Simulation summary

RaMn(AsO4)2 (C2/m); r²SCAN+U; cell volume per atom: 14.4 Å³ per atom
Ba6Se4S (C2/m); PBEsol; cell volume per atom: 37.6 Å³ per atom
RuLiZn2 (P4/mmm); PBEsol; cell volume per atom: 13.0 Å³ per atom
Ta2FeZn (P4/mmm); MACE-MPA-0 (machine-learned potential); cell volume per atom: 15.2 Å³ per atom
ZrMoN (Pmn2_1); r2SCAN; cell volume per atom: 13.8 Å³ per atom
HfTi8PbSi2C6 (P-3m1); r2SCAN; cell volume per atom: 12.9 Å³ per atom
PbNi(BO3)2 (R-3); r²SCAN+U; cell volume per atom: 10.0 Å³ per atom
Cs4Y3USe8 (R-3m); r²SCAN+rVV10; cell volume per atom: 32.5 Å³ per atom
In2B2PSb3 (R3m); PBEsol; cell volume per atom: 22.3 Å³ per atom
CsSH (I4/m); r²SCAN+rVV10; cell volume per atom: 25.2 Å³ per atom
lead(II) oxide (PbO) (Aem2); r²SCAN+rVV10; cell volume per atom: 19.0 Å³ per atom; vs lab value: PbO (P4/nmm): volume 19.84 Å³/atom (diffraction)
BaCu2Si2O7 (Pnma); r2SCAN; cell volume per atom: 13.0 Å³ per atom; vs lab value: volume 12.99 Å³/atom (diffraction)
LiO8 (Cm); PET-OMAD-S (machine-learned potential); cell volume per atom: 10.9 Å³ per atom
AuSn (Fm-3m); r2SCAN; cell volume per atom: 23.1 Å³ per atom; vs lab value: AuSn (P63/mmc): volume 22.35 Å³/atom (diffraction)
chalcopyrite ZnGeAs2 (I-42d); SOGGA11; cell volume per atom: 22.7 Å³ per atom; vs lab value: volume 22.40 Å³/atom (diffraction)
CsTlSiS3 (P-1); r²SCAN+rVV10; cell volume per atom: 29.5 Å³ per atom